Simulation summary

When Rb₅O₂Br (Cmcm) is calculated with r2SCAN+rVV10, the Vzz(O) is -1.22 ×10²¹ V/m², the O quadrupolar asymmetry parameter ηQ is 0.73, the magnitude of the O quadrupole coupling constant is 0.757 MHz, the highest nuclear quadrupole resonance frequency of oxygen is 0.209 MHz, the Vzz(Br) is -1.67 ×10²¹ V/m² and the Br quadrupolar asymmetry parameter ηQ is 0.83. We ran hybrid DFT (HSE06) on the (112̄) surface plane of barium zirconium fluoride BaZr₂F₁₀ (C2/c) (terminated by F (out of 3 F), with 2 F, 2 F (out of 3 F) and F beneath, from the bulk band edges) and found that its valence band maximum below the vacuum level is 11.45 eV. When the magnesium hafnium oxide Mg₂HfO₄ (P4₁22) is calculated with the RPA on the rivals' mixture (on r2SCAN's orbitals), the energy relative to the competing phase assemblage in the random-phase approximation is 44 meV/atom. We ran hybrid DFT (HSE06) on the rubidium thallium selenide RbTlSe₂ (I4/mcm) and found that its calculated lowest direct bandgap is 1.99 eV, its calculated Eg (with SOC) is 1.76 eV and its calculated lowest direct energy gap with spin–orbit effects is 1.84 eV. Experimentally, YBiO3 (defective fluorite-type cubic, Fm-3m) has a smallest direct gap of 3.6 eV (film, spectroscopic ellipsometry and optical transmission). We ran SCAN0 on the yttrium bismuth oxide YBiO₃ (R3̄) and found that its calculated energy band gap is 4.79 eV. When YMgPt₂Al₂ intermetallic (P3̄m1) is calculated with DFT (r2SCAN), the Drude plasma energy ħΩ_p is 5.75 eV, the RMS Fermi velocity is 7.09 ×10⁵ m/s, the interconnect figure of merit ρλ is 11.2 ×10⁻¹⁶ Ω m², the smallest principal plasma frequency is 5.39 eV, the ωp,max is 5.93 eV and the figure of merit ρλ along the optimal transport axis is 10.8 ×10⁻¹⁶ Ω m². When PuSiPO (Pmc2₁) is calculated with DFT (r2SCAN), the maximum spin moment within an atomic sphere is 4.78 μB and the energy change from the most favourable altermagnetic order to the most favourable competing order is -58 meV per magnetic atom. We ran DFT-PBEsol on the (101̄0) surface plane of SrNiCu₂ intermetallic (R3̄m) (5.9 Å slab) and found that its surface energy γ is 1.45 J m-2. We ran DFT (r2SCAN) on the rubidium thallium yttrium oxide Rb₄TlY₃O₈ (R3̄m) and found that its hull distance is 18 meV/atom, its atomisation energy per atom is 4.99 eV per atom, its mass per unit volume is 5.73 g cm⁻³ and its formation energy with SOC is -2.474 eV per atom. When CsBiSeS (R3m) is calculated with r2SCAN+rVV10 shifted to the HSE06 gap, the long-wavelength refractive index is 2.83, the electronic part of the relative permittivity (εel) is 8.01, the index of refraction at 589 nm is 3.24, the long-wavelength birefringence is 0.193, the birefringence Δn at 589 nm is 0.321 and the optical absorption edge at 1 μm⁻¹ (direct transitions only) is 2.46 eV. We ran hybrid DFT (HSE06) on Ba(BF₄)(PF₆) (P6̄2m) and found that its calculated lowest direct bandgap is 10.02 eV. When the zirconium molybdenum nickel silicide ZrMoNiSi₃ (Amm2) is calculated with DFT-PBEsol (remark: without LO-TO splitting), the highest Γ-point phonon frequency is 389 cm^-1. We ran DFT (r2SCAN) on the strontium mercury oxide SrHgO₂ (R3̄m) (for T = 600 K) and found that its κL is 5.7 W/(m K), its isotopically pure lattice thermal conductivity is 5.7 W/(m K), its lattice thermal conductivity of a polycrystal with 100 nm grains is 3.8 W/(m K), its lattice thermal diffusivity αL is 2.9 mm²/s, its CV per unit volume is 1.96 MJ/(m³ K) and its anharmonic phonon linewidth as a percentage of phonon frequency (weighted by heat capacity) is 5.2. When NiPdCuSn intermetallic (F4̄3m) is calculated with DFT (r2SCAN), the number of 3d electrons per nickel atom in filled states is 9.0, the barycentre of the filled part of the Ni 3d band referenced to the Fermi energy is -1.61 eV, the number of 4d electrons per palladium atom in filled states is 9.4, the barycentre of the filled part of the Pd 4d band referenced to the Fermi energy is -3.73 eV, the number of 3d electrons per copper atom in filled states is 9.8 and the barycentre of the filled part of the Cu 3d band referenced to the Fermi energy is -2.78 eV. When YCrIn₅ intermetallic (P4/mmm) is calculated with DFT (r2SCAN), the real part of the dielectric function at 633 nm is -6.8 and the absorptive part ε2 of the complex permittivity for 633 nm light is 27. When the Zn vacancy in copper zinc indium sulfide CuZn₃InS₅ (P1) (crystallographic site 1a located at 0.99, 0.4, 0.79) is calculated with r2SCAN with HSE06 band edges (remark: further charges may be stable), the transition level ε(−/2−) measured from the VBM is 0.78 eV and the transition level ε(−/2−) measured down from the CBM is 1.39 eV. When the gold indium telluride AuInTe (P3m1) is calculated with r2SCAN+rVV10, the Drude plasma energy ħΩ_p is 5.96 eV, the RMS Fermi velocity is 9.54 ×10⁵ m/s, the interconnect figure of merit ρλ is 14.9 ×10⁻¹⁶ Ω m², the smallest principal plasma frequency is 5.92 eV, the ωp,max is 6.05 eV and the figure of merit ρλ along the optimal transport axis is 13.8 ×10⁻¹⁶ Ω m². We ran r2SCAN+rVV10 on I41/amd NbBO4(100) on Pm-3m KMgH3(110) and found that its ideal work of separation (W_sep) is 1.98 J m-2, its minimum distance across the interface d_min is 1.80 angstrom and its interfacial dipole energy is 1.08 eV. We ran DFT-PBEsol on Ti3Pt (Pm-3n) and found that its N(E) within ~0.4 eV of EF is 1.212 states/eV per atom. We ran DFT (r2SCAN) on Ba2Pt6ZnP (R-3m) and found that its average volume per atom is 21.1 Å^3/atom. We ran DFT (r2SCAN) on PrB₂C₂ (P4/mbm) and found that its E_form is -0.48 eV per atom. When MoNiP2 (P63/mmc) is calculated with DFT (r2SCAN), the square root of the per-axis mean-square displacement (MSD) of Mo at 298 K is 0.054 angstrom, the square root of the per-axis mean-square displacement (MSD) of Ni at 298 K is 0.069 angstrom and the square root of the per-axis mean-square displacement (MSD) of P at 298 K is 0.062 angstrom. Experimentally, Ca(OH)2 (P-3m1) has a volume of 10.96 Å³/atom (diffraction). When Ca(OH)2 (P-3m1) is calculated with vdW-DF-cx, the average volume per atom is 10.6 Å^3/atom. When TaPd intermetallic (P4/mmm) is calculated with DFT (r2SCAN), the C13 is 156.5 GPa, the C33 is 358.0 GPa, the C44 is 119.6 GPa, the Poisson's ratio from the Hill-averaged bulk and shear moduli is 0.343, the polycrystalline P-wave velocity is 4.701 km/s and the transverse elastic wave velocity in the polycrystal is 2.298 km/s.